Simulation summary

| compound | symmetry | theory | result | experiment |
|---|---|---|---|---|
| SrCaZnSbP | Cmc2_1 | r2SCAN+rVV10 | rigidity modulus 30.5 GPa; E 74.7 GPa; Poisson ratio 0.22; ρ_calc 4.24 g/cm³; bulk modulus B 43.7 GPa; AU 0.24 | - |
| Sc2O3 | R-3c | r2SCAN | rigidity modulus 89.2 GPa; E 231 GPa; Poisson ratio 0.30; ρ_calc 3.92 g/cm³; bulk modulus B 187 GPa; AU 0.13 | Sc2O3 (Ia-3): shear modulus = 90.52 GPa (sonic resonance), Young's modulus = 228 GPa (polycrystal, 99.8% dense, ultrasonic pulse-echo), Poisson's ratio = 0.288 (polycrystal, 99.8% dense, ultrasonic pulse-echo), bulk modulus = 189 GPa (powder, equation of state); Sc2O3 (cubic, Ia-3): density = 3.864 g/cm³ (298 K) |
| LiTiP2O7 | P21 | r2SCAN+U | rigidity modulus 44.0 GPa; E 109 GPa; Poisson ratio 0.23; ρ_calc 2.83 g/cm³; bulk modulus B 59.6 GPa; AU 1.1 | - |
| Li2LaScCd2Sb4 | P-3m1 | PBEsol | rigidity modulus 28 GPa; E 71 GPa | - |
| Ag2HgSnTeSe3 | P1 | r2SCAN | rigidity modulus 12 GPa; E 34 GPa | - |
| Sc2Ge5 | Pmmn | r2SCAN | rigidity modulus 59.7 GPa; E 145 GPa; Poisson ratio 0.22; ρ_calc 5.84 g/cm³; bulk modulus B 84.7 GPa; AU 0.31 | - |
| CsLiFeCrV2O9 | P2_1/m | r2SCAN | rigidity modulus 26 GPa; E 67 GPa | - |
| Sc2CuZn | Cmcm | r2SCAN | rigidity modulus 41.1 GPa; E 106 GPa; Poisson ratio 0.30; ρ_calc 5.14 g/cm³; bulk modulus B 86.1 GPa; AU 0.35 | - |
| Sc4Pd2AuGa | R-3m | r2SCAN | rigidity modulus 37.9 GPa; E 102 GPa; Poisson ratio 0.34; ρ_calc 7.38 g/cm³; bulk modulus B 109 GPa; AU 0.47 | - |
| wurtzite-derived Mg2SbN3 | Cmc2_1 | r2SCAN+rVV10 | rigidity modulus 64 GPa; E 164 GPa | - |
| beta-BiFeO3 | - | r2SCAN+U | rigidity modulus 75.9 GPa; E 200 GPa; Poisson ratio 0.32; ρ_calc 8.64 g/cm³; bulk modulus B 181 GPa; AU 0.15 | BiFeO3 (R3c): density = 8.4 g/cm³, bulk modulus = 100 GPa (powder, synchrotron XRD in a diamond anvil cell at room temperature) |
| TiTa3Al2C2 | P3m1 | r2SCAN | rigidity modulus 131 GPa; E 320 GPa; Poisson ratio 0.22; ρ_calc 9.81 g/cm³; bulk modulus B 192 GPa; AU 0.08 | - |
| SrYPd2 | P4/mmm | r2SCAN | rigidity modulus 25.8 GPa; E 67.8 GPa; Poisson ratio 0.31; ρ_calc 6.87 g/cm³; bulk modulus B 61.1 GPa; AU 0.38 | - |
| HfWSi | Pnma | r2SCAN | rigidity modulus 119 GPa; E 301 GPa | - |
| Mg2PtZn3 | R-3m | r2SCAN | rigidity modulus 61.8 GPa; E 155 GPa; Poisson ratio 0.25; ρ_calc 7.66 g/cm³; bulk modulus B 103 GPa; AU 0.30 | - |
| Y2Pt6B | R-3m | r2SCAN | rigidity modulus 45.0 GPa; E 125 GPa; Poisson ratio 0.39; ρ_calc 15.3 g/cm³; bulk modulus B 189 GPa; AU 1.8 | - |
| Ba8Si | I4/mmm | r2SCAN | rigidity modulus 4.3 GPa; E 11.0 GPa; Poisson ratio 0.29; ρ_calc 3.64 g/cm³; bulk modulus B 7.7 GPa; AU 5.6 | - |
| Ti3Ga2Al | Cmmm | r2SCAN | rigidity modulus 80.3 GPa; E 199 GPa; Poisson ratio 0.24; ρ_calc 5.49 g/cm³; bulk modulus B 126 GPa; AU 0.62 | - |
| Ni8GeSi7 | P-1 | r2SCAN | rigidity modulus 87 GPa; E 224 GPa | - |
| CdGeN2 | Pna2_1 | r2SCAN | rigidity modulus 76 GPa; E 196 GPa | - |
| CaLaSe2 | P4/mmm | r2SCAN+rVV10 | rigidity modulus 37.6 GPa; E 94.6 GPa; Poisson ratio 0.26; ρ_calc 5.16 g/cm³; bulk modulus B 65.2 GPa; AU 1.5 | - |
| TiZn7 | Fm-3m | r2SCAN | rigidity modulus 34.2 GPa; E 91.9 GPa; Poisson ratio 0.34; ρ_calc 7.17 g/cm³; bulk modulus B 96.9 GPa; AU 1.2 | - |
| reedmergnerite (NaSi3BO8) | - | r2SCAN+rVV10 | rigidity modulus 51 GPa; E 126 GPa | - |
| La3As2Te | P-3m1 | r2SCAN+rVV10 | rigidity modulus 39.1 GPa; E 98.3 GPa; Poisson ratio 0.26; ρ_calc 6.24 g/cm³; bulk modulus B 67.6 GPa; AU 1.3 | - |
| ThSiSe | I4/mmm | r2SCAN | rigidity modulus 59.0 GPa; E 147 GPa; Poisson ratio 0.24; ρ_calc 7.92 g/cm³; bulk modulus B 95.2 GPa; AU 0.14 | ThSiSe (tetragonal, P4/nmm): density = 7.99 g/cm³ (X-ray density) |
| Y5Se7 | C2/m | PBEsol | rigidity modulus 33 GPa; E 86 GPa | - |
| Y4P3Se | I4/mmm | r2SCAN | rigidity modulus 63.7 GPa; E 155 GPa; Poisson ratio 0.21; ρ_calc 4.74 g/cm³; bulk modulus B 90.3 GPa; AU 0.49 | - |
| NiTiTeO6 | P-31c | r2SCAN+U | rigidity modulus 71.7 GPa; E 185 GPa; Poisson ratio 0.29; ρ_calc 5.56 g/cm³; bulk modulus B 142 GPa; AU 0.40 | - |
| Ni3C | P6_322 | r2SCAN | rigidity modulus 80.2 GPa; E 216 GPa; Poisson ratio 0.35; ρ_calc 8.17 g/cm³; bulk modulus B 232 GPa; AU 0.19 | Ni3C (R-3c): density = 7.957 g/cm³ (298 K) |
| Ag3Ga | Imm2 | r2SCAN | rigidity modulus 25.7 GPa; E 70.8 GPa; Poisson ratio 0.38; ρ_calc 9.65 g/cm³; bulk modulus B 97.9 GPa; AU 0.68 | - |
| Y5Fe2Te2 | Cmcm | r2SCAN+rVV10 | rigidity modulus 37.4 GPa; E 93.6 GPa; Poisson ratio 0.25; ρ_calc 5.91 g/cm³; bulk modulus B 62.4 GPa; AU 0.15 | - |
| BaCaN4 | C2 | r2SCAN | rigidity modulus 27.6 GPa; E 71.1 GPa; Poisson ratio 0.29; ρ_calc 4.13 g/cm³; bulk modulus B 54.8 GPa; AU 1.2 | - |